- MgCuAl in Cmcm: r²SCAN energy width ΔE of the hyperbolic window 0.00 eV, interband ε2 averaged over 800–2500 nm 37
- SrPt2Au10 in Fmmm: r²SCAN formation energy from the elements -0.23 eV per atom
- BaVNiAsP in C2221: PBEsol+DMFT maximum long-time d-shell magnetic moment in the paramagnetic phase 0.923 Bohr magnetons, max. instantaneous d moment 2.070 Bohr magnetons, mass enhancement factor 1.879
- cubic zinc selenide, complex of Cl on the Se site and N on the Se site: HSE06 (remark: shallow levels aren't counted) sole stable charge state q 0 e
- Ba5Ag in P4/mmm: MACE-MPA-0 (machine-learned potential) formation energy from the elements -0.07 eV per atom
- antiperovskite Sr3PbO: r2SCAN with spin–orbit coupling (remark: The undoped crystal's own electrons and holes change the coefficient by 10 μV/K or more up to 10¹⁹ per cm³ at 300 K, up to 10¹⁹ at 600 K and up to 10²⁰ at 900 K, and the second set's often at heavier doping and lower temperature too. Those values hang on the gap, and on giving electrons and holes the same relaxation time. r2SCAN usually makes a gap too narrow. HSE06 gives these bands a gap of 0.02 eV) intrinsic carrier conc. (T = 300 K) 1.9e+18 cm⁻³, intrinsic carrier conc. (T = 600 K) 1.1e+19 cm⁻³, intrinsic carrier conc. (T = 900 K) 2.7e+19 cm⁻³
- Sn2GeSi in I-42d: r²SCAN average ion-clamped dielectric constant 17.81
- La2IrPdC in P4/mmm: r²SCAN 4d-projected electron count per Pd site in the occupied bands 9.4, centre of gravity of the occupied Pd 4d states with respect to the Fermi energy -2.68 eV, 2p-projected electron count per C site in the occupied bands 3.2, centre of gravity of the occupied C 2p states with respect to the Fermi energy -3.62 eV
- C18H32MnN2O8P2 in P-1: HSE06 computed Eg (direct) 2.43 eV
- ScInGaAlN4 in Pm: rSCAN volume per atom 12.9 Å3/atom
- TiPdSi in Pnma: r²SCAN ε2 at 0.5 eV excluding the intraband (Drude) term 42, ε2 at 0.75 eV excluding the intraband (Drude) term 38, ε2 at 1 eV excluding the intraband (Drude) term 42, ε2 at 1.25 eV excluding the intraband (Drude) term 39, ε2 at 1.5 eV excluding the intraband (Drude) term 38, ε2 at 2 eV excluding the intraband (Drude) term 22
- Fm-3m TiN(100) on Pm-3m TmAu(110): r2SCAN+rVV10 interfacial work of separation 1.75 J/m2, shortest interatomic distance across the interface 2.35 Å, Φ(TiN) − Φ(TmAu) -0.79 eV
- Pm-3m CsBr(110) on Cmcm Gd3NbO7(100): r2SCAN+rVV10 with HSE06 band edges (remark: 4f levels left out) valence band offset ΔEv (positive if lower in Gd3NbO7) 0.00733 eV, conduction band offset ΔEc (positive if lower in Gd3NbO7) 1.31 eV
- LaScC in Pmmn: PBEsol frequency of the lowest Γ-point optical mode (negative values denote imaginary frequencies) 69.39 cm-1, electron-phonon coupling constant λ 0.790, electron mean free path at room temperature 2.053 nm
- Ca2N (dicalcium nitride) in Fd-3m: r²SCAN volume per atom 23.0 Å3/atom; vs experimental value: Ca2N (R-3m): volume = 24.02 Å³/atom (298 K, diffraction)
- alpha-zirconium oxide phosphate: r²SCAN bulk-to-shear modulus ratio 1.74, longitudinal elastic wave velocity (vl) 6.41 km s⁻¹, transverse sound velocity 3.65 km s⁻¹, mean sound velocity vm 4.06 km s⁻¹, TD 510 K, amorphous limit of the lattice thermal conductivity 1.4 W/m-K
- Mn12Os17 in I-43m: r²SCAN calculated density 16.67 g/cm3, E_hull (compound itself excluded from the hull) 184 meV atom⁻¹, cohesive energy per atom 6.00 eV per atom, electronic density of states at the Fermi level N(EF) 0.77 per eV per atom
- VSbO2Br in P21/m: r2SCAN+U Sb–O nearest-neighbor distance 2.03 Å, V–O nearest-neighbor distance 2.13 Å, V–Br nearest-neighbor distance 2.71 Å
- GaTiSe3 in Pnma: r2SCAN+rVV10 E_hull 58 meV atom⁻¹, cohesive energy per atom 4.21 eV per atom, calculated density 4.85 g/cm3
- AgAuH2F8 in C2/m: r2SCAN+rVV10 shifted to the HSE06 gap static index of refraction (electronic only) 1.98, electronic dielectric constant 3.90, static electronic birefringence 0.697, Δn(589 nm) 3.384, E_onset (direct absorption, α = 1/μm) 1.99 eV
- zircon gadolinium vanadate, at 300 K: r²SCAN phonon frequency at which cumulative κ_lat reaches 50% of the total 62 cm-1, phonon frequency at which cumulative κ_lat reaches 90% of the total 163 cm-1
- CuMg2AlSe4 in I-42m, (110) surface, ending in CuAlSe2 over Mg2Se2, from the bulk band edges: HSE06 CBM depth below vacuum 3.62 eV
- marcasite-type osmium diphosphide: r²SCAN cohesive energy per atom 5.57 eV per atom
- Zr4BN in I-4m2: r²SCAN volume per atom 17.5 Å3/atom
- LuPt5 in P6/mmm: PET-OMat-S (machine-learned potential) G_VRH 69.81 GPa, VRH-averaged elastic modulus E 186.2 GPa, single-crystal elastic constant C11 271.3 GPa, single-crystal elastic constant C12 154.6 GPa, single-crystal elastic constant C13 121.2 GPa, single-crystal elastic constant C33 342.2 GPa
- Si0.5Ge0.5/Ge(001) heterojunction with an interfacial Ge or Si atom replaced by As, 1.55×10¹⁴ per cm²: r²SCAN (remark: the alloy is an ordered stand-in) relative energy (Si site in the 2nd atomic layer of Si0.5Ge0.5 vs. main interface site) 0.08 eV, energy at the Si site in bulk Si0.5Ge0.5 relative to the main interface site 0.03 eV, energy at the Ge site in bulk Si0.5Ge0.5 relative to the main interface site -0.06 eV
- Cu3NbSe2S2 in Cmm2, at 600 K: r²SCAN a-axis lattice thermal conductivity of a single 100 nm grain 1.7 W/m-K, intragrain lattice thermal conductivity along b for a grain size of 100 nm 1.6 W/m-K, intragrain lattice thermal conductivity along c for a grain size of 100 nm 1.6 W/m-K
- Sb2F7(011) in P21/m, top layer half a plane of F, then half a plane of F and F, from the bulk band edges: r2SCAN+rVV10 CBM depth below vacuum 4.23 eV
- Tb3Ni4Si4 in Immm: anisotropic Eliashberg theory in r2SCAN superconducting transition temperature from anisotropic Eliashberg theory in r2SCAN, including any correction for spin-orbit coupling 2.0 K
- Nb3Mo3SnSi in R3: r²SCAN average Bader charge of Nb 0.68 e, average Bader charge of Mo -0.16 e, average Bader charge of Sn -0.65 e, average Bader charge of Si -0.90 e
- ordered GeS0.4Se0.6 in I4/mmm: BEEF-vdW formation energy from the elements -0.22 eV per atom
- KMoCl6 in C2/c: r2SCAN+U+rVV10 formation energy from the elements -1.27 eV per atom